DFT results

Task: estimate the PBEsol+DMFT at 600 K, paramagnetic result for KNaNi2O4 in C2/m (double counting: following, kelvin: 600).
Answer: paramagnetic bandgap E_g calculated with DMFT 0.0 eV, largest long-lived local moment of the paramagnet along a single axis from dynamical mean-field theory 1.0 Bohr magnetons and maximum instantaneous local moment along a single axis (DMFT) 1.36 Bohr magnetons

Q: What does PBEsol+DMFT at 600 K, paramagnetic give for Na3CrO4 in I-42m (double counting: following, kelvin: 600)?
A: The paramagnetic bandgap E_g calculated with DMFT is 0.0 eV, the effective mass enhancement from dynamical mean-field theory is 2.1, the DMFT-calculated electronic heat capacity coefficient per f.u. is 62.1 mJ/(mol K²), the largest long-lived local moment of the paramagnet along a single axis from dynamical mean-field theory is 0.9 Bohr magnetons and the maximum instantaneous local moment along a single axis (DMFT) is 1.77 Bohr magnetons.

Task: estimate the PBEsol+DMFT at 600 K, paramagnetic result for Mg5Co2O7 in C2/m (double counting: following, kelvin: 600).
Answer: paramagnetic bandgap E_g calculated with DMFT 4.3 eV, largest long-lived local moment of the paramagnet along a single axis from dynamical mean-field theory 2.9 Bohr magnetons and maximum instantaneous local moment along a single axis (DMFT) 2.89 Bohr magnetons

Q: What does PBEsol+DMFT at 600 K, paramagnetic give for MnBr2 (manganese bromide) in P-3m1 (double counting: following, kelvin: 600)?
A: The paramagnetic bandgap E_g calculated with DMFT is 4.4 eV, the largest long-lived local moment of the paramagnet along a single axis from dynamical mean-field theory is 4.9 Bohr magnetons and the maximum instantaneous local moment along a single axis (DMFT) is 4.87 Bohr magnetons.
When MnBr2 (P-3m1) is measured, the band gap is 4.4 eV (film, 1 layer, 1.7 K, scanning tunnelling spectroscopy).

Task: estimate the PBEsol+DMFT at 600 K, paramagnetic result for CrThS3 in Pnma (double counting: following, kelvin: 600).
Answer: paramagnetic bandgap E_g calculated with DMFT 0.6 eV, largest long-lived local moment of the paramagnet along a single axis from dynamical mean-field theory 3.8 Bohr magnetons and maximum instantaneous local moment along a single axis (DMFT) 3.97 Bohr magnetons

Q: What does PBEsol+DMFT at 600 K, paramagnetic give for KNa2Ni3O6 in C2/m (double counting: following, kelvin: 600)?
A: The paramagnetic bandgap E_g calculated with DMFT is 0.0 eV, the largest long-lived local moment of the paramagnet along a single axis from dynamical mean-field theory is 1.0 Bohr magnetons and the maximum instantaneous local moment along a single axis (DMFT) is 1.35 Bohr magnetons.

Task: estimate the PBEsol+DMFT at 600 K, paramagnetic result for Cd2Mn3O8 in C2/m (double counting: following, kelvin: 600).
Answer: paramagnetic bandgap E_g calculated with DMFT 2.0 eV, largest long-lived local moment of the paramagnet along a single axis from dynamical mean-field theory 3.0 Bohr magnetons and maximum instantaneous local moment along a single axis (DMFT) 3.16 Bohr magnetons

Task: estimate the PBEsol+DMFT at 600 K, paramagnetic result for zircon-type TmCrO4 (double counting: following, kelvin: 600) (remark: 4f levels left out; 4f moments left out).
Answer: paramagnetic bandgap E_g calculated with DMFT 0.0 eV, effective mass enhancement from dynamical mean-field theory 2.2, DMFT-calculated electronic heat capacity coefficient per f.u. 51.6 mJ/(mol K²), largest long-lived local moment of the paramagnet along a single axis from dynamical mean-field theory 0.9 Bohr magnetons and maximum instantaneous local moment along a single axis (DMFT) 1.80 Bohr magnetons

Q: What does PBEsol+DMFT at 600 K, paramagnetic give for La2Mn6O9 in R-3 (double counting: following, kelvin: 600)?
A: The paramagnetic bandgap E_g calculated with DMFT is 3.1 eV, the largest long-lived local moment of the paramagnet along a single axis from dynamical mean-field theory is 4.8 Bohr magnetons and the maximum instantaneous local moment along a single axis (DMFT) is 4.86 Bohr magnetons.

Q: What does PBEsol+DMFT at 600 K, paramagnetic give for tetragonal spinel trimanganese tetraoxide (double counting: following, kelvin: 600)?
A: The paramagnetic bandgap E_g calculated with DMFT is 2.3 eV, the largest long-lived local moment of the paramagnet along a single axis from dynamical mean-field theory is 4.8 Bohr magnetons and the maximum instantaneous local moment along a single axis (DMFT) is 4.83 Bohr magnetons.

Q: What does PBEsol+DMFT at 600 K, paramagnetic give for Cs2NiFeO4 in I-4 (double counting: following, kelvin: 600)?
A: The paramagnetic bandgap E_g calculated with DMFT is 3.1 eV, the largest long-lived local moment of the paramagnet along a single axis from dynamical mean-field theory is 4.6 Bohr magnetons and the maximum instantaneous local moment along a single axis (DMFT) is 4.59 Bohr magnetons.

Task: estimate the PBEsol+DMFT at 600 K, paramagnetic result for MnIn2GaO6 in P-6m2 (double counting: following, kelvin: 600).
Answer: paramagnetic bandgap E_g calculated with DMFT 1.1 eV, largest long-lived local moment of the paramagnet along a single axis from dynamical mean-field theory 3.8 Bohr magnetons and maximum instantaneous local moment along a single axis (DMFT) 3.93 Bohr magnetons

Task: estimate the PBEsol+DMFT at 600 K, paramagnetic result for spinel cobalt(II) orthosilicate (double counting: following, kelvin: 600).
Answer: paramagnetic bandgap E_g calculated with DMFT 4.2 eV, largest long-lived local moment of the paramagnet along a single axis from dynamical mean-field theory 2.9 Bohr magnetons and maximum instantaneous local moment along a single axis (DMFT) 2.90 Bohr magnetons

Q: What does PBEsol+DMFT at 600 K, paramagnetic give for Mn5O9 in C2/m (double counting: following, kelvin: 600)?
A: The paramagnetic bandgap E_g calculated with DMFT is 0.7 eV, the largest long-lived local moment of the paramagnet along a single axis from dynamical mean-field theory is 3.8 Bohr magnetons and the maximum instantaneous local moment along a single axis (DMFT) is 3.93 Bohr magnetons.

Task: estimate the PBEsol+DMFT at 600 K, paramagnetic result for TiOCl (titanium(III) oxychloride) in Pmmn (double counting: following, kelvin: 600).
Answer: paramagnetic bandgap E_g calculated with DMFT 0.7 eV, largest long-lived local moment of the paramagnet along a single axis from dynamical mean-field theory 1.0 Bohr magnetons and maximum instantaneous local moment along a single axis (DMFT) 1.35 Bohr magnetons
In the lab, TiOCl (Pmmn) shows a band gap of 1.8 eV.

Q: What does PBEsol+DMFT at 600 K, paramagnetic give for KMnCl3 (potassium manganese chloride) in Pnma (double counting: following, kelvin: 600)?
A: The paramagnetic bandgap E_g calculated with DMFT is 4.5 eV, the largest long-lived local moment of the paramagnet along a single axis from dynamical mean-field theory is 4.9 Bohr magnetons and the maximum instantaneous local moment along a single axis (DMFT) is 4.87 Bohr magnetons.